Computed values

PdP2 in Pa-3 by DFT (r2SCAN) -> heat capacity C_v at 50 K 6.9 J/(mol K), heat capacity C_v at 100 K 26.1 J/(mol K), heat capacity C_v at 200 K 52.5 J/(mol K), heat capacity C_v at 298 K 63.0 J/(mol K), heat capacity C_v at 600 K 71.7 J/(mol K), heat capacity C_v at 1000 K 73.5 J/(mol K)
NaGaCl4 in P2_12_12_1, #19 by r2SCAN+rVV10 -> S_vib(50 K) 35.4 J/(mol K), S_vib(100 K) 89.4 J/(mol K), S_vib(200 K) 169.2 J/(mol K), S_vib(298 K) 222.6 J/(mol K), S_vib(600 K) 323.4 J/(mol K), S_vib(1000 K) 398.4 J/(mol K)
Ca5Cu2Sn in I4/mcm, #140 by DFT (r2SCAN) -> hull distance 20 meV/atom, cohesion energy 3.01 eV atom⁻¹, density of states at the Fermi level 0.41 per eV per atom, bare Sommerfeld coefficient 7.76 mJ/(mol K²), crystallographic density D_x 3.25 g/cm3, SOC-corrected formation energy -0.327 eV atom⁻¹
RuB2 in Pmmn, -0.5% biaxial strain in the (100) plane by PBEsol+DMFT -> electronic specific heat coefficient C_el/T 1.539 mJ/(mol K²) [experiment: RuB2 (Pmmn): Sommerfeld coefficient 1.65 mJ/(mol K²) (from 0.085 to 3 K, from the heat capacity, on a polycrystal)]
SrMgGaGe2 in I-4m2 by DFT (r2SCAN) -> hull distance 52 meV/atom, cohesion energy 3.26 eV atom⁻¹, density of states at the Fermi level 0.33 per eV per atom, bare Sommerfeld coefficient 3.90 mJ/(mol K²), crystallographic density D_x 4.85 g/cm3
Ba3AlS4Cl in Pnma, #62 by r2SCAN+rVV10 -> S_vib(50 K) 45.0 J/(mol K), S_vib(100 K) 124.2 J/(mol K), S_vib(200 K) 242.1 J/(mol K), S_vib(298 K) 321.3 J/(mol K), S_vib(600 K) 471.6 J/(mol K), S_vib(1000 K) 584.1 J/(mol K)
BaCrSi4O10 in P4/ncc by r2SCAN+U -> heat capacity C_v at 50 K 54 J/(mol K), heat capacity C_v at 100 K 112 J/(mol K), heat capacity C_v at 200 K 203 J/(mol K), heat capacity C_v at 298 K 261 J/(mol K), heat capacity C_v at 600 K 344 J/(mol K), heat capacity C_v at 1000 K 376 J/(mol K)
Mn2IrAl in F-43m by DFT (r2SCAN) -> hull distance 18 meV/atom, cohesion energy 4.83 eV atom⁻¹, density of states at the Fermi level 0.57 per eV per atom, bare Sommerfeld coefficient 5.36 mJ/(mol K²), crystallographic density D_x 9.87 g/cm3, SOC-corrected formation energy -0.528 eV atom⁻¹
NbCu in Pmmn, #59 by PBEsol+DMFT -> electronic specific heat coefficient C_el/T 3.234 mJ/(mol K²)
wurtzite AlN in P6_3mc, #186 by r2SCAN, harmonic -> upper edge divided by lower edge of the lowest-frequency gap in the r2SCAN phonon spectrum (set to 1 without a gap) 1.07, DFT-r2SCAN zero point energy 98.9 meV/atom, S_vib(298 K, r2SCAN) 19.8 J/(mol K) [experiment: standard entropy 20.2 J/(mol K) (single crystal, 298 K)]
Zr5AuSb3 in P6_3/mcm, #193 by DFT (r2SCAN) -> hull distance 0.0 meV/atom, cohesion energy 5.22 eV atom⁻¹, density of states at the Fermi level 0.40 per eV per atom, bare Sommerfeld coefficient 8.46 mJ/(mol K²), crystallographic density D_x 8.72 g/cm3, SOC-corrected formation energy -0.837 eV atom⁻¹
Eu3SbN in Pm-3m, #221 by r2SCAN+rVV10 -> hull distance 0.0 meV/atom, cohesion energy 4.24 eV atom⁻¹, density of states at the Fermi level 0.63 per eV per atom, bare Sommerfeld coefficient 7.45 mJ/(mol K²), crystallographic density D_x 7.94 g/cm3, SOC-corrected formation energy -1.298 eV atom⁻¹
Co4PdCu in P-6, +0.8% uniaxial strain along [11-20] by PBEsol+DMFT -> electronic specific heat coefficient C_el/T 169.32 mJ/(mol K²)
FePd3Au2 in Cmmm, #65 by DFT (r2SCAN) -> hull distance 0.0 meV/atom, cohesion energy 4.11 eV atom⁻¹, density of states at the Fermi level 0.40 per eV per atom, bare Sommerfeld coefficient 5.70 mJ/(mol K²), crystallographic density D_x 13.74 g/cm3, SOC-corrected formation energy -0.150 eV atom⁻¹
Mg4Rh2PtAu in R-3m, #166 by PBEsol+DMFT -> electronic specific heat coefficient C_el/T 2.944 mJ/(mol K²)
Au3GaAl8 in Pm-3m, #221 by r2SCAN, harmonic -> upper edge divided by lower edge of the lowest-frequency gap in the r2SCAN phonon spectrum (set to 1 without a gap) 1.32, DFT-r2SCAN zero point energy 39.1 meV/atom, S_vib(298 K, r2SCAN) 344 J/(mol K)
Sc2Ni2Zn in Immm, #71, at 6 gigapascals by PBEsol+DMFT -> electronic specific heat coefficient C_el/T 7.625 mJ/(mol K²)
LaBO3 in Pnma, #62 by DFT (r2SCAN) -> S_vib(50 K) 6.0 J/(mol K), S_vib(100 K) 24.5 J/(mol K), S_vib(200 K) 62.5 J/(mol K), S_vib(298 K) 92.5 J/(mol K), S_vib(600 K) 159.5 J/(mol K), S_vib(1000 K) 217.5 J/(mol K)
Re4Al3 in I4/mmm, #139 by a learned potential, quasi-harmonic to first order, at constant pressure, on a structure that the potential relaxed and DFT didn't -> MLIP-predicted specific heat at constant pressure at 300 K 156.8 J/(mol K)
Ga7S10 in R32, #155 by DFT (r2SCAN) -> heat capacity C_v at 50 K 95 J/(mol K), heat capacity C_v at 100 K 206 J/(mol K), heat capacity C_v at 200 K 332 J/(mol K), heat capacity C_v at 298 K 376 J/(mol K), heat capacity C_v at 600 K 411 J/(mol K), heat capacity C_v at 1000 K 420 J/(mol K)
LiRuO2 in Pnnm, #58 by PBEsol+DMFT -> electronic specific heat coefficient C_el/T 8.128 mJ/(mol K²)
ScTi2TaC4 in I4/mmm, #139 by DFT (r2SCAN) -> hull distance 41 meV/atom, cohesion energy 7.34 eV atom⁻¹, density of states at the Fermi level 0.13 per eV per atom, bare Sommerfeld coefficient 2.40 mJ/(mol K²), crystallographic density D_x 7.04 g/cm3, SOC-corrected formation energy -0.863 eV atom⁻¹
Ba3InRhO6 in R-3c, #167 by DFT (r2SCAN) -> heat capacity C_v at 50 K 53 J/(mol K), heat capacity C_v at 100 K 119 J/(mol K), heat capacity C_v at 200 K 197 J/(mol K), heat capacity C_v at 298 K 232 J/(mol K), heat capacity C_v at 600 K 262 J/(mol K), heat capacity C_v at 1000 K 270 J/(mol K)
type-II clathrate Si by DFT (r2SCAN) -> heat capacity C_v at 50 K 2.2 J/(mol K), heat capacity C_v at 100 K 7.5 J/(mol K), heat capacity C_v at 200 K 15.9 J/(mol K), heat capacity C_v at 298 K 19.9 J/(mol K), heat capacity C_v at 600 K 23.5 J/(mol K), heat capacity C_v at 1000 K 24.4 J/(mol K) [experiment: Si (cubic, Fd-3m): heat capacity 20 J/(mol K) (single crystal)]
Ti2AlSb3 in P-4m2, #115 by PBEsol+DMFT -> electronic specific heat coefficient C_el/T 7.404 mJ/(mol K²)
Ta0.51Al0.31Nb0.18O2.19 glass by r2SCAN+rVV10 (remark: a learned potential made the glass) -> vibrational entropy at 300 K 2.23 k_B per atom, zero-point energy (ZPE) 76.9 meV/atom
CoNi7 in P-6m2 by DFT (r2SCAN) -> S_vib(50 K) 11.2 J/(mol K), S_vib(100 K) 58.4 J/(mol K), S_vib(200 K) 156.8 J/(mol K), S_vib(298 K) 227.2 J/(mol K), S_vib(600 K) 360.8 J/(mol K), S_vib(1000 K) 461.6 J/(mol K)
WPd2Ag (110) surface in P4/mmm, #123, t_film = 3.9 Å by PBEsol+DMFT -> electronic specific heat coefficient C_el/T 6.608 mJ/(mol K²)
LaSc3S6 in P2_1/m, #11 by DFT (r2SCAN) -> S_vib(50 K) 17 J/(mol K), S_vib(100 K) 73 J/(mol K), S_vib(200 K) 189 J/(mol K), S_vib(298 K) 276 J/(mol K), S_vib(600 K) 441 J/(mol K), S_vib(1000 K) 567 J/(mol K)
Zr2Cr4Ga3C3 in C2/c by DFT (r2SCAN) -> hull distance 0.0 meV/atom, cohesion energy 5.17 eV atom⁻¹, density of states at the Fermi level 0.36 per eV per atom, bare Sommerfeld coefficient 10.2 mJ/(mol K²), crystallographic density D_x 6.94 g/cm3
In0.47Sn0.31Si0.22O1.765 glass by r2SCAN+rVV10 (remark: a learned potential made the glass) -> vibrational entropy at 300 K 2.38 k_B per atom, zero-point energy (ZPE) 73.3 meV/atom
CuAuO2 in P6_3/mmc, #194 by DFT (r2SCAN) -> hull distance 0.0 meV/atom, cohesion energy 3.74 eV atom⁻¹, density of states at the Fermi level 0.30 per eV per atom, bare Sommerfeld coefficient 2.80 mJ/(mol K²), crystallographic density D_x 10.37 g/cm3, SOC-corrected formation energy -0.495 eV atom⁻¹